First-principles data

ScSiTe3 (P-31m), self-trapped hole by r2SCAN+rVV10 (remark: no self-trapped carrier was found) -> E_trap 0.00 eV
BaV3(BO3)4 (P1) by r2SCAN+U -> elastic constant C45 9.7 GPa, elastic constant C46 -2.2 GPa, elastic constant C56 -6.7 GPa
orthorhombic Y-114 (#36) by r2SCAN+U -> per-atom electron population of the occupied Ba(5p) states 5.9, DOS-weighted average of E − E_VBM over occupied Ba 5p states -12.19 eV, per-atom electron population of the occupied Y(4d) states 1.2, DOS-weighted average of E − E_VBM over occupied Y 4d states -3.52 eV, per-atom electron population of the occupied Co(3d) states 7.1, DOS-weighted average of E − E_VBM over occupied Co 3d states -3.16 eV
CaFeP2O7 (P-1) by r2SCAN+U -> per-atom electron population of the occupied Fe(3d) states 6.2, DOS-weighted average of E − E_VBM over occupied Fe 3d states -3.18 eV, per-atom electron population of the occupied P(3p) states 1.1, DOS-weighted average of E − E_VBM over occupied P 3p states -6.72 eV, per-atom electron population of the occupied O(2p) states 5.1, DOS-weighted average of E − E_VBM over occupied O 2p states -4.34 eV
tetragonal FeMn4 (#87), under 12 GPa pressure by DFT (PBEsol) -> net spin moment 0.00 μ_B/atom
tetragonal VPdAsO (#129) by r2SCAN meta-GGA -> volume scaling exponent of the magnetic moment 0.84, B 68.0 GPa
monoclinic Na2Cu2ZrS4 (#12), hydrogen interstitial by r2SCAN with HSE06 band edges -> (1+/0) CTL above the VBM 0.72 eV, (1+/0) CTL below the CBM 0.01 eV
PdCu3Zn2 (C2/m), (100) surface, sites: 1 by RPA, on RPBE's structures -> adsorption energy ΔE_ads of H at the random-phase approximation (RPA) level -0.10 eV
tetragonal ScMg2Ru (#99) by r2SCAN meta-GGA -> worst-axis ρ0λ 15.9 ×10⁻¹⁶ Ω m²
monoclinic ZrSn2S4Se2 (#8), (010) plane strained biaxially by -0.75% by PET-OMat-S+D3(BJ) (machine-learned potential) (remark: without LO-TO splitting) -> top zone-centre optical mode 322 cm-1
orthorhombic ScGe(010)/hexagonal Zr5Al3C(10-10) junction by r2SCAN+rVV10 -> separation work 2.04 J m⁻², shortest distance across the interface 2.70 Å, contact potential Vc -1.83 eV
V4Mo2O13 (C2/m) by r2SCAN+U -> net spin moment 0.32 μ_B/atom
orthorhombic MgGaBr3 (#62) by r2SCAN+rVV10 -> principal EFG component Vzz at the Mg site 0.22 ×10²¹ V/m², asymmetry parameter η of the Mg EFG tensor 0.76, magnitude of e²qQ/h at the Mg site 1.07 MHz, highest Mg NQR frequency 0.295 MHz, principal EFG component Vzz at the Ga site -2.60 ×10²¹ V/m², asymmetry parameter η of the Ga EFG tensor 0.80
hexagonal boron(III) chloride (#176), under 3 GPa pressure by HSE06+D3 -> calculated lowest direct bandgap 6.165 eV
Y6TeS12 (R-3) by HSE06 hybrid DFT -> enthalpy of formation -1.77 eV atom⁻¹
CuNiF4 (Cmmm) by r2SCAN+U -> shortest Cu–F bond length 1.90 Å, shortest Ni–F bond length 1.96 Å
monoclinic C14H13NO (#7) by r2SCAN+rVV10 -> E_above_hull 157 meV atom⁻¹, cohesion energy 5.13 eV atom⁻¹, ρ 1.36 g/cm³
rhombohedral ScNb3Fe8 (#160) by r2SCAN meta-GGA (remark: metallic, and in good metals electrons carry most of the heat) -> Pugh ratio (K/G) 1.68, speed of sound (longitudinal) 6.03 km s⁻¹, transverse sound velocity 3.48 km s⁻¹, average elastic wave velocity vm 3.86 km s⁻¹, Debye temperature θD 478 K, κ_min 1.3 W/mK
monoclinic Na3Sr2TaS6 (#12) by r2SCAN meta-GGA -> effective mass of electrons 1.20 m₀
L12 TaRh3 by r2SCAN+SOC -> density of electronic states g(E) within roughly 0.2 eV on either side of the Fermi level 0.491 states/eV per atom, average electron speed at the Fermi level 5.542 10⁵ m/s
hexagonal BaCu2Al3 (#191) by r2SCAN meta-GGA -> per-atom electron population of the occupied Ba(5p) states 5.9, barium 5p band centre (filled states only, Fermi level at zero) -12.95 eV, per-atom electron population of the occupied Cu(3d) states 9.7, copper 3d band centre (filled states only, Fermi level at zero) -3.26 eV, per-atom electron population of the occupied Al(3p) states 2.6, aluminum 3p band centre (filled states only, Fermi level at zero) -2.81 eV
tetragonal pentaniobium trisilicide (#140) by linear response in r2SCAN -> electron-phonon coupling constant 0.49
tetragonal Sr2Cu7O9 (#131) by HSE06 hybrid DFT -> net spin moment 0.11 μ_B/atom
tetragonal TaNi4Al5 (#123) by r2SCAN meta-GGA -> reflectance at a wavelength of 450 nm 47 %, reflectance at a wavelength of 550 nm 50 %, reflectance at a wavelength of 633 nm 56 %, reflectance at a wavelength of 650 nm 56 %
PbBi2S4 bilayer by r2SCAN+rVV10 -> layer-breathing force constant per unit area (Kz) 36.1 GPa/nm, shear stiffness per unit area 16.4 GPa/nm, gap between the layers' outermost nuclei 2.76 Å
tetragonal MgHg3Te4 (#115) by r2SCAN meta-GGA -> single-crystal elastic constant C33 48.78 GPa, single-crystal elastic constant C44 19.49 GPa, Poisson's ratio νH in the Hill approximation 0.344, longitudinal wave speed cL in a polycrystal 2.927 km s⁻¹, vt (polycrystal) 1.427 km s⁻¹, Debye temperature (elastic) 145.8 K
rhombohedral Cd4ZnO5 (#160) by r2SCAN meta-GGA -> principal EFG component Vzz at the Zn site -2.38 ×10²¹ V/m², asymmetry parameter η of the Zn EFG tensor 0.00, magnitude of e²qQ/h at the Zn site 7.02 MHz, highest Zn NQR frequency 2.11 MHz
CaGe2O5 (Pbam) by r2SCAN meta-GGA -> r2SCAN band gap at 300 K 2.97 eV
wurtzite-stannite Cu2HgGeS4 (Pmn21) by r2SCAN meta-GGA -> elastic constant C11 117 GPa, elastic constant C12 59.4 GPa, elastic constant C13 49.0 GPa, elastic constant C22 111 GPa, elastic constant C23 46.2 GPa, elastic constant C33 146 GPa
monoclinic Mn2ScTaO6 (#14) by r2SCAN+U -> E_above_hull 25 meV atom⁻¹, ρ 6.35 g/cm³, spin-orbit-corrected formation energy per atom -2.925 eV atom⁻¹
orthorhombic bismuth tungsten oxide (#36) by r2SCAN meta-GGA -> volume 13.7 Å³/atom [experiment: Bi2WO6 (Pca21): volume = 13.55 Å³/atom (diffraction)]
C49 ZrSi2(010)/orthorhombic antiperovskite Sr3SiO(010) junction by r2SCAN+rVV10 (remark: this method failed a lab check: work of separation) -> separation work 1.69 J m⁻²